Calculated properties

[HSE06] C18H28CuN6O10 (P-1): computed minimum vertical gap between the valence and conduction bands = 2.25 eV
[HSE06] ZnBe2N2 (R-3m): computed minimum vertical gap between the valence and conduction bands = 2.88 eV
[HSE06] Cs3SbBr6 (P42/m): computed minimum vertical gap between the valence and conduction bands = 3.72 eV, computed E_gap with SO coupling = 3.39 eV, computed minimum vertical band gap in the presence of SOC = 3.51 eV
[HSE06] Zn2BrCl3 (Pmm2): computed minimum vertical gap between the valence and conduction bands = 4.58 eV, computed E_gap with SO coupling = 4.40 eV
[HSE06] Cs3KCu2As2 (Pm): computed minimum vertical gap between the valence and conduction bands = 1.62 eV, computed E_gap with SO coupling = 1.54 eV
[HSE06] Zr2AtCl5 (Amm2): computed minimum vertical gap between the valence and conduction bands = 0.91 eV, computed E_gap with SO coupling = 0.82 eV, computed minimum vertical band gap in the presence of SOC = 0.89 eV
[HSE06] pyrochlore Mn2In2O7: computed minimum vertical gap between the valence and conduction bands = 3.13 eV
[r2SCAN+D4] defect chalcopyrite HgGa2S4 (I-4): computed minimum vertical gap between the valence and conduction bands = 2.10 eV [observed: smallest direct gap 2.84 eV]
[r2SCAN+rVV10] Mn2HfSe6 (C2/m): computed minimum vertical gap between the valence and conduction bands = 0.46 eV, computed E_gap with SO coupling = 0.12 eV
[r2SCAN] Tm2SiO5 (P21/c) (remark: 4f levels left out): computed minimum vertical gap between the valence and conduction bands = 5.72 eV
[HSE06] C20H13Br2P (P-1): computed minimum vertical gap between the valence and conduction bands = 3.79 eV, computed E_gap with SO coupling = 3.75 eV
[r2SCAN+U+rVV10] CoMoTeO6 (P21212): computed minimum vertical gap between the valence and conduction bands = 2.99 eV, computed E_gap with SO coupling = 2.70 eV
[HSE06] C9H13ClN2O2 (P-1): computed minimum vertical gap between the valence and conduction bands = 2.75 eV, computed E_gap with SO coupling = 2.64 eV
[HSE06] Cs2PaI5Cl (I4mm): computed minimum vertical gap between the valence and conduction bands = 3.25 eV
[HSE06] NaPuMoO4(SO4) (I-4): computed minimum vertical gap between the valence and conduction bands = 2.79 eV
[HSE06] dolomite (CaMg(CO3)2): computed minimum vertical gap between the valence and conduction bands = 7.69 eV
[r2SCAN+rVV10] Sr8Ge3N4 (Cc): computed minimum vertical gap between the valence and conduction bands = 0.67 eV
[r2SCAN+U] Fr2TlFeF6 (Fm-3m): computed minimum vertical gap between the valence and conduction bands = 3.13 eV, computed E_gap with SO coupling = 3.09 eV
[HSE06] CsYZnSe3 (Cmcm): computed minimum vertical gap between the valence and conduction bands = 3.12 eV, computed E_gap with SO coupling = 2.96 eV [observed: band gap 2.29 eV ((001) face, optical), band gap 2.29 eV (orthorhombic, single crystal, (001) face)]
[r2SCAN+rVV10] C10H12IN3 (P-1): computed minimum vertical gap between the valence and conduction bands = 1.91 eV, computed E_gap with SO coupling = 1.67 eV
[HSE06] CaSnN2 (Pna21): computed minimum vertical gap between the valence and conduction bands = 2.47 eV, computed E_gap with SO coupling = 2.48 eV, computed minimum vertical band gap in the presence of SOC = 2.48 eV [observed: CaSnN2 (R-3m): band gap 2.3 eV (UV-vis diffuse reflectance)]
[HSE06] Eu2AmTaO6 (P21/c): computed minimum vertical gap between the valence and conduction bands = 1.21 eV
[HSE06] CoPO4 (Pna21): computed minimum vertical gap between the valence and conduction bands = 3.18 eV
[r2SCANh] Ge4Se3S (Pmn21): computed minimum vertical gap between the valence and conduction bands = 1.39 eV, computed E_gap with SO coupling = 1.30 eV, theoretical density = 5.01 g/cm3, energy above the convex hull of competing phases = 123 meV/atom [observed: GeS0.25Se0.75 (alloy, Pnma): band gap 1.27 eV (nanostructure, diffuse reflectance)]
[HSE06] Ca3N2 (C2/m): computed minimum vertical gap between the valence and conduction bands = 2.13 eV [observed: Ca3N2 (α, anti-bixbyite, Ia-3): band gap 1.55 eV]
[GW (G0W0 from r2SCAN)] monoclinic Y2WO6: computed minimum vertical gap between the valence and conduction bands = 5.30 eV, VBM quasiparticle weight Z = 0.76, quasiparticle renormalization factor Z at the CBM = 0.80, computed E_gap with SO coupling = 5.20 eV, computed minimum vertical band gap in the presence of SOC = 5.20 eV
[HSE06] C17H15BrO3 (P-1): computed minimum vertical gap between the valence and conduction bands = 2.57 eV, computed E_gap with SO coupling = 2.55 eV
[r2SCAN] Sr2P2S6 (P21/c): computed minimum vertical gap between the valence and conduction bands = 3.55 eV
[HSE06] SrPu(BO3)2 (R-3): computed minimum vertical gap between the valence and conduction bands = 3.12 eV
[r2SCAN+rVV10] C26H29HgNO3 (P1): computed minimum vertical gap between the valence and conduction bands = 3.20 eV, computed E_gap with SO coupling = 3.03 eV
[HSE06] Cs4KLiGa2F12 (R-3m): computed minimum vertical gap between the valence and conduction bands = 8.69 eV, computed E_gap with SO coupling = 8.68 eV
[HSE06] PbAlF5 (I4/m): computed minimum vertical gap between the valence and conduction bands = 7.01 eV, computed E_gap with SO coupling = 6.31 eV, computed minimum vertical band gap in the presence of SOC = 6.46 eV